- Mn1 Ru1 Ti2 [P4/mmm]: DFT (r2SCAN) ΔHf -0.48 eV atom⁻¹
- Mo1 O5 V1 [P4/n]: SCAN ΔHf -2.34 eV atom⁻¹
- ordered Ta₀.₇₅Nb₀.₂₅Mo [Im3̄m]: DFT-LDA (remark: doubtful: it includes the strain energy of another functional's geometry) ΔHf -0.15 eV atom⁻¹
- Li1 N8 Nd1 P4 [Pnma]: DFT (r2SCAN) mean Li Bader volume 3.0 Å³, mean Nd Bader volume 17.2 Å³, mean P Bader volume 3.4 Å³, mean N Bader volume 15.5 Å³
- Lu4N2S2Se [C2/m]: DSH+SOC calculated electronic band gap 2.85 eV
- ε-InSe: r2SCAN+rVV10 Δa/a0 in percent at a ΔV/V0 of 1% 0.18, Δc/c (%) per 1% ΔV/V 0.63
- In1 Y2 Zn1 [P4/mmm]: DFT (r2SCAN) average QTAIM charge of Y 1.44 e, average QTAIM charge of Zn -1.45 e, average QTAIM charge of In -1.43 e
- Al1 Bi1 Te3 [P2₁/m]: r2SCAN+rVV10 Bi-site Vzz 8.84 ×10²¹ V/m², asymmetry parameter of the electric field gradient at Bi 0.78, Bi quadrupolar coupling constant CQ (absolute value) 90.2 MHz, maximum bismuth nuclear quadrupole resonance (NQR) frequency 14.3 MHz, Al-site Vzz -1.67 ×10²¹ V/m², asymmetry parameter of the electric field gradient at Al 0.05
- Mg4 S1 Se2 Te1 [Pmm2]: HISS ΘD (elastic) 260.5 K
- Ba1 O6 Pt1 Sr2 [P2₁/c]: DFT (r2SCAN) Ba 5p PDOS per atom integrated over occupied states 5.8, centroid of the occupied Ba 5p PDOS (EF = 0) -11.17 eV, Pt 5d PDOS per atom integrated over occupied states 7.0, centroid of the occupied Pt 5d PDOS (EF = 0) -5.14 eV, O 2p PDOS per atom integrated over occupied states 5.1, centroid of the occupied O 2p PDOS (EF = 0) -2.33 eV
- fergusonite TbNbO₄: r2SCAN+rVV10 ρ_calc 7.11 g/cc, formation energy with respect to competing phases -121 meV atom⁻¹
- theta-TaN, boron substitutional on nitrogen, substituted fraction x = 1/18: MACE-MPA-0 (machine-learned potential) substitutional energy 2.54 eV
- La6As2P3Se [C2/m]: r2SCAN+rVV10 absorption cross section per unit volume of a small sphere in water from 400 to 700 nm 9.9 μm²/μm³, absorption cross section per unit volume of a small sphere in water from 700 to 1350 nm 2.9 μm²/μm³
- C4 Si2 Ti1 V1 [P3m1]: DFT (r2SCAN) wavenumber of the lowest-lying optical phonon at the Brillouin zone centre (negative if imaginary) 102.1 cm^-1
- diamond cubic Si [Fd-3m], Pt on Si's site next to interstitial F: hybrid DFT (HSE06) net spin magnetic moment ms at defect charge +1 0 μ_B, net spin magnetic moment ms at defect charge 0 1 μ_B, net spin magnetic moment ms at defect charge -1 0 μ_B
- CaYAgSe3 [C2/m]: r2SCAN shifted to the HSE06 gap 589 nm refractive index along an indicatrix axis inclined at 15° to a 2.85, RI at 589 nm (along b) 2.92, refractive index at 589 nm at 28° to the c axis 2.93
- Ga1 Pd1 Sr1 [P6₃/mmc]: DFT (r2SCAN) Sr-site Vzz -4.08 ×10²¹ V/m², asymmetry parameter of the electric field gradient at Sr 0.00, Sr quadrupolar coupling constant CQ (absolute value) 30.1 MHz, maximum strontium nuclear quadrupole resonance (NQR) frequency 5.02 MHz, Pd-site Vzz 5.89 ×10²¹ V/m², asymmetry parameter of the electric field gradient at Pd 0.00
- As1 Pt1 S4 [C2/m]: r2SCAN+rVV10 modulus of elasticity in shear 21.5 GPa, modulus of elasticity in tension 54.9 GPa, Poisson's ratio ν 0.28, ρ_calc 5.54 g/cc, modulus of hydrostatic compression 31.0 GPa, AU 5.2
- Cd3 S1 Te2 [Cm]: Stillinger-Weber (force field) cell volume per atom 30.7 Å3/atom
- Bi2 Ca4 Te1 [I4̄2d], mobile electrons: r2SCAN + spin-orbit coupling (remark: The undoped crystal's own electrons and holes change the coefficient by 10 μV/K or more up to 10¹⁹ per cm³ at 900 K, and the second set's often at heavier doping and lower temperature too. Those values hang on the gap, and on giving electrons and holes the same relaxation time. r2SCAN usually makes a gap too narrow. HSE06 gives these bands a gap of 1.19 eV) peak thermoelectric power factor per relaxation time at room temperature 22 ×10¹⁰ W/(m K² s), peak thermoelectric power factor per relaxation time at 600 K 38 ×10¹⁰ W/(m K² s), peak thermoelectric power factor per relaxation time at 900 K 45 ×10¹⁰ W/(m K² s)
- K1 Li1 Mn1 O2 [C2/m]: r2SCAN+U average QTAIM charge of K 0.80 e, average QTAIM charge of Li 0.88 e, average QTAIM charge of Mn 1.32 e, average QTAIM charge of O -1.50 e
- Hf3ZrN2 [C2/m]: DFT (r2SCAN) bare intraband plasma frequency ħω_p 3.40 eV, lowest bare plasma energy over all polarisations 2.86 eV, lowest bulk plasmon energy 16.62 eV, fraction of incident sunlight absorbed by an opaque specimen 52 %, T_vis of a 10 nm film 31 %, hyperbolic window width 0.00 eV
- Zr3Cu3O [Fd-3m]: DFT (r2SCAN) (remark: metallic, and in good metals electrons carry most of the heat) B/G 2.28, longitudinal sound velocity 5.65 km s⁻¹, transverse elastic wave velocity vt 2.97 km s⁻¹, Debye velocity 3.32 km s⁻¹, θD 403 K, κph,min 1.1 W m⁻¹ K⁻¹
- tetragonal LaC₂: DFT (r2SCAN) La 5d projected DOS at the Fermi level (states/eV per La atom) 0.53, La 4f projected DOS at the Fermi level (states/eV per La atom) 0.11, C 2p projected DOS at the Fermi level (states/eV per C atom) 0.16
- CrN2 [P-6m2]: WC ΔHf -0.53 eV atom⁻¹
- Sc2Zn3In3 [P-6m2]: DFT (r2SCAN) absorption cross section per unit volume of a small sphere in water from 400 to 700 nm 15 μm²/μm³, absorption cross section per unit volume of a small sphere in water from 700 to 1350 nm 4.3 μm²/μm³
- Au1 In1 Se2 [C2]: r2SCAN+rVV10 calculated direct band gap 1.99 eV, calculated band gap with SOC 1.70 eV
- Ba1 Nb1 Rb1 Se4 [P2₁/m]: r2SCAN+rVV10 mean Rb Bader volume 29.2 Å³, mean Ba Bader volume 27.9 Å³, mean Nb Bader volume 15.6 Å³, mean Se Bader volume 40.6 Å³
- Ge1 S3 Y4 [I4/mmm]: DFT (r2SCAN) cell volume per atom 22.3 Å3/atom
- Pu1 Sb1 [P6₃/mmc]: DFT (r2SCAN) net spin moment 2.50 μB per atom [experiment: Pu1 Sb1 (Fm-3m): saturation moment per atom 0.335 μB (magnetization along the easy [100] axis)]
- lithium sulfide (110) [Fm3̄m]/strontium bismuth tantalate (100) [Cmc2₁]: r2SCAN+rVV10 with HSE06 band edges valence band offset ΔEv (positive if lower in SrBi₂Ta₂O₉) 0.780 eV, conduction band offset ΔEc (positive if lower in SrBi₂Ta₂O₉) 1.37 eV
- Mo1 Nb1 Pt6 Zn4 [I4/mmm]: r2SCAN-L ΔHf -0.54 eV atom⁻¹